GeSb4Se7 [P-3m1], S substituting for Se (site 1 of 4), 1 in 21 by HSE06 => computed largest energy gap near the Fermi level 0.378 eV, computed highest occupied to lowest unoccupied eigenvalue gap 0.378 eV
gamma-InSe [R3m] by r²SCAN+rVV10 => computed largest energy gap near the Fermi level 0.838 eV, computed highest occupied to lowest unoccupied eigenvalue gap 0.838 eV [expt.: band gap = 1.35 eV (layered bulk crystal, polytype not specified, optical transmission)]
BiTaO4 [P-1], Ru substituting for Bi (site 2 of 2), 1 in 4 by DD-RSH-CAM => computed largest energy gap near the Fermi level 3.604 eV, computed highest occupied to lowest unoccupied eigenvalue gap 3.604 eV, total spin magnetic moment of the cell 3 μ_B, maximum local spin moment 2.040 μ_B [expt.: undoped BiTaO4 (P-1): band gap = 2.77 eV (powder, UV-visible diffuse reflectance)]
BaLa2PdO5 [P4/mbm], iron-on-palladium substitution (Fe_Pd), 1 in 4 by r2SCAN => computed largest energy gap near the Fermi level 1.357 eV, computed highest occupied to lowest unoccupied eigenvalue gap 1.357 eV
Ba5CrN5 [C2/m], La substituting for Ba (site 2 of 4), 1 in 20 by HSE06 => computed largest energy gap near the Fermi level 0.622 eV, computed highest occupied to lowest unoccupied eigenvalue gap 0.000 eV, total spin magnetic moment of the cell 1 μ_B, maximum local spin moment 0.056 μ_B
β-KP2BiSe6, germanium-on-bismuth substitution (Ge_Bi), 1 in 4 by HSE06 => computed largest energy gap near the Fermi level 1.707 eV, computed highest occupied to lowest unoccupied eigenvalue gap 0.920 eV, total spin magnetic moment of the cell 1 μ_B, maximum local spin moment 0.189 μ_B